Calculations on zinc-blende MgTe with HSE06+D3 yield a calculated bandgap energy of 3.49 eV. Experiment gives it a band gap of 3.5 eV (quoted in the Experimental column of Table 1).
Calculations on MnTiBaP2O (#47) (on the lattice of BaTiMnAs2O) with PBEsol+DMFT yield a calculated bandgap energy of 0.00 eV.
Calculations on CuPd6Fe2 (001) (#69) (11.6 Å film) with HSE06 yield a calculated bandgap energy of 0.00 eV.
With r2SCAN, we obtain for W3CeRb2O12 (#166) a calculated bandgap energy of 2.17 eV.
Calculations on NbCuO3 (#12) (+1.6% biaxial strain in the (001) plane) with HSE06 yield a calculated bandgap energy of 2.13 eV. Experimentally, unstrained NbCuO3 (monoclinic, C2/m) has a band gap of 2.0 eV.
With HSE06, we obtain for InLi4F7 (#216) a calculated bandgap energy of 8.11 eV.
Calculations on RhAg3Cu4 (P2/m) (+2.4% biaxial strain in the (001) plane) with SCAN+rVV10 yield a calculated bandgap energy of 0.00 eV.
Calculations on RhIrBaO6 (#149) (-0.5% uniaxial strain along [0001]) with MN15-L yield a calculated bandgap energy of 0.00 eV.
Calculations on MoYN2 (#13) with r2SCAN yield a calculated bandgap energy of 0.36 eV.
Calculations on Mg15GeSe8S8 (#42) with r2SCANh yield a calculated bandgap energy of 2.52 eV.
Calculations on Ca3Pd2Sb3 (Cmcm) with r2SCAN yield a calculated bandgap energy of 0.00 eV.
Calculations on Ag2KRbTe2 (#164) with B1WC yield a calculated bandgap energy of 1.40 eV.
Calculations on Li2HfTiPt2Ga2 (P-4m2) with HSE06 yield a calculated bandgap energy of 1.73 eV.
With HSE06, we obtain for CeAgKF6 (#147) a calculated bandgap energy of 2.32 eV.
With r2SCAN, we obtain for SnZnP2O7 (#2) a calculated bandgap energy of 4.13 eV.
Calculations on TiGe2O6 (#150) with HSE06 yield a calculated bandgap energy of 4.23 eV.
With r2SCAN0, we obtain for Cl (#69) a calculated bandgap energy of 4.42 eV.
Calculations on ScSeS (#62) with G0W0 with spin-orbit coupling yield a calculated bandgap energy of 2.20 eV.
With HSE06, we obtain for Al5GaN5P (#156) (+2% biaxial strain in the (0001) plane) a calculated bandgap energy of 0.00 eV.
With B3LYP, we obtain for ThOSe (#129) a calculated bandgap energy of 2.25 eV. Measurements on ThOSe (P4/nmm) find a band gap of 1.65 eV (single crystal, single-crystal optical absorption).
Calculations on the (101) surface of Ca2Pd3 (P4/mbm) (10.7 Å film) with MS-PBEl yield a calculated bandgap energy of 0.00 eV.
Calculations on AlKTe2 (#15) with DD-RSH-CAM with spin-orbit coupling yield a calculated bandgap energy of 3.39 eV.
Calculations on Ag2P3 (#12) with HSE06 yield a calculated bandgap energy of 1.02 eV.
With PBEsol, we obtain for NbTiZr2Si4 (#6) a calculated bandgap energy of 0.00 eV.